{"formula": "Be1 Cd1 P4 Sn2", "sg": "I-4", "case": "electron transport", "xc": "r²SCAN + spin-orbit coupling", "thermopower at 900 K for a doping level of 1e+18 cm⁻³ [μV/K]": -604, "thermopower at 900 K for a doping level of 1e+19 cm⁻³ [μV/K]": -413, "thermopower at 900 K for a doping level of 1e+20 cm⁻³ [μV/K]": -236, "thermopower at 900 K for a doping level of 1e+21 cm⁻³ [μV/K]": -132}
{"formula": "CeIr3", "sg": "R-3m", "xc": "r2SCAN", "cell parameter a [angstrom]": 5.296, "c lattice constant [angstrom]": 26.44, "density [g/cc]": 16.68, "average nearest-neighbour interatomic distance [angstrom]": 2.749, "shortest bond length from Ir to its first coordination sphere [angstrom]": 2.641, "distance from iridium to the furthest atom in its first coordination sphere [angstrom]": 3.428, "measured": "a = 5.29, c = 26.22 Å (diffraction)"}
{"formula": "K3 Nb1 Se2 Te2", "sg": "Fmm2", "xc": "PET-OMat-S (machine-learned potential)", "remark": "without LO-TO splitting", "highest optical phonon frequency at Γ [cm⁻¹]": 310}
{"formula": "Co1 Ni1 Pd2", "sg": "P4/mmm", "xc": "r2SCAN", "net magnetic moment μ [μ_B/atom]": 0.90}